DFT results

Crystal, Symmetry, Case, Method, Remark, Result, experimental value
Ca2GaSi, "Amm2, orthorhombic", -, r²SCAN, -, density of states within about 0.2 eV of the Fermi level 0.290 states/eV per atom; mean Fermi velocity 4.539 10⁵ m/s, -
antiperovskite AlY3C, -, -, PBEsol, -, volume 22.6 Å³ per atom, -
NiCu4Al5, "C2/m, monoclinic", "(201) slab, non-spin-polarized", r²SCAN, -, surface energy 1.75 J/m², -
ureyite (NaCrSi2O6), -, -, HSE06, -, electronic permittivity 3.08; refractive index 1.75; birefringence 0.015; reflectance below the gap 0.075; electronic polarisability 10.3 Å³ per formula unit, "refractive index = 1.765 (at 589 nm, least principal value)"
"non-crystalline In2O3-ZnO-Ga2O3 (38.7 mol% ZnO and 14.5 mol% Ga2O3, balance In2O3)", -, -, r2SCAN with HSE06's shift, a learned potential made the glass, refractive index at 633 nm 2.094, -
lanthanum disulfide, "Pnma, orthorhombic", "oxygen on the sulfur site, Wyckoff 8d, x = 0.13, y = 0.57, z = 0.24, optimal growth conditions for forming this defect", r2SCAN with HSE06 band edges, -, formation energy with Fermi level in mid gap 1.31 eV, -
BaSn2, "Pnma, orthorhombic", -, PBEsol, -, energy of formation -0.61 eV per atom, -
tavorite lithium nickel fluorosulfate, -, -, r2SCAN+U, -, electron mass (at 35° from the normal to the bc plane) 14 m_e; electron mass (at 40° from a) 46 m_e, -
La4Co3FeO12, "P-1, triclinic", -, r2SCAN+U, -, magnetisation 0.45 T, -
Li2Fe(CO3)2, "P21/c, monoclinic", -, r2SCAN+U shifted to the HSE06 gap, -, onset of direct absorption at 1 per μm 5.67 eV; calculated onset above band gap 1.42 eV; onset of direct absorption at 10 per μm 6.59 eV; direct absorption at 589 nm 0.00 per μm; efficiency of an ideal solar cell 0.5 μm thick by direct absorption 0.0 %, -
BaIn, "Pm-3m, cubic", -, PBEsol, -, volume 36.5 Å³ per atom, -
magnesium sesquicarbide, "C2/m, monoclinic", "gold on the magnesium site, 1-in-16 replacement", LDA, doubtful: it includes the strain energy of another functional's geometry, substitution energy 3.28 eV, -
Y4SnTe3, "Cmmm, orthorhombic", -, HSE06, -, calculated band gap 0.00 eV, -
yttrium sesquitelluride, "Immm, orthorhombic", "temperature: 300, bands: hse06, carriers: electrons, doping: 19", "strained cells' levels (r2SCAN, without spin-orbit coupling)", -, electrons' deformation potential 4.1 eV, -
Zr4AuC2Sb, "P-6m2, hexagonal", -, r²SCAN, -, states at the Fermi level per eV per atom of its element (Zr 4d) 0.84; states at the Fermi level per eV per atom of its element (Au 5d) 0.11; states at the Fermi level per eV per atom of its element (C 2p) 0.15; states at the Fermi level per eV per atom of its element (Sb 5s) 0.008; states at the Fermi level per eV per atom of its element (Sb 5p) 0.37, -
LuCoGe2, "Cmcm, orthorhombic", -, r²SCAN, -, unscreened plasma energy of free electrons 4.85 eV; least unscreened plasma energy over polarisations 2.80 eV; lowest plasmon 17.21 eV; sunlight absorbed by an opaque piece 47 %; daylight through a 10 nm film 37 %; width of hyperbolic range 0.00 eV, -
La2ScPd3Ga4, "P-4m2, tetragonal", -, r²SCAN, -, resistivity times mean free path along worst axis 60.0 ×10⁻¹⁶ Ω m², -
AcCd2BiO6, "R3, rhombohedral", "ε_biax = -3.6% in the (0001) plane, all other strains zero", HSE06, -, mean distance to the nearest neighbour 2.125 Å; shortest distance from Ac to its first shell of neighbours 2.360 Å; longest distance from Ac to its first shell of neighbours 2.550 Å, -
Sc3CuZn3Si2, "P-62m, hexagonal", -, PBEsol, -, bulk modulus 110 GPa, -
Cu2HgSiSeS3, "Cm, monoclinic", conduction electrons, HSE06 + SOC, -, Seebeck coefficient at 600 K (doping 1e+18 per cm³) -382 μV/K; Seebeck coefficient at 600 K (doping 1e+19 per cm³) -196 μV/K; Seebeck coefficient at 600 K (doping 1e+20 per cm³) -81 μV/K, -
Sr2MgZn2, "C2/c, monoclinic", -, r²SCAN, -, permittivity at 633 nm (ε1) -14; permittivity at 633 nm (ε2) 8.4, -
ordered In0.375Ga0.625P, "Amm2, orthorhombic", "neutral gallium vacancy (site 2 of 3), 32 atoms per supercell", r²SCAN, -, mean outward shift of the defect site's first shell of neighbours -0.124 Å; largest shift of a host atom 0.273 Å, -
IGZO, "P2/m, monoclinic", "complex formed by a gallium vacancy and silicon on the gallium site, ordered alloy", PBE0, the host may rearrange around Si_Ga–v_Ga(+1); Si_Ga–v_Ga can rearrange into a lower defect, transition level above valence band (+1/-2) 1.80 eV, -
PbTi2O6, C2/m, "F on O's site, site 4i at 0.35 0 0.89", r2SCAN with HSE06 band edges, -, transition level below conduction band (+1/0) 0.01 eV, -
TaWIrNi5, "Amm2, orthorhombic", -, HSE06, -, volume 12.3 Å³ per atom, -
La7Tl, "Fm-3m, cubic", -, r²SCAN, -, net moment 0.00 μB per atom, -
Na2CaCeF8, "I-4m2, tetragonal", -, r²SCAN, -, field gradient Vzz (F) 3.48 ×10²¹ V/m²; field gradient's asymmetry (F) 0.23, -
Ti4Ta2O13, C2/c, -, r2SCANh, -, volume 10.8 Å³ per atom, -
Cs2Cd3Cl8, "C2/m, monoclinic", -, r2SCAN+rVV10 shifted to the HSE06 gap, -, refractive index at long wavelengths 1.69; electronic permittivity 2.85; refractive index at 589 nm 1.71; birefringence at long wavelengths 0.006; birefringence at 589 nm 0.007; Abbe number 40, -
Rb2PuCl6, "P-3m1, trigonal", "(10-10) slab, film thickness 18.8 Å", PBEsol, -, surface electron affinity 4.85 eV, -
Ca12Cu6Al, "Im-3, cubic", -, r²SCAN, -, electrons outside the atoms per formula unit 0.98, -
Na2Sc2Sb2O, "I4/mmm, tetragonal", -, r²SCAN, -, permittivity at 633 nm (ε1) 8.3; permittivity at 633 nm (ε2) 7.4, -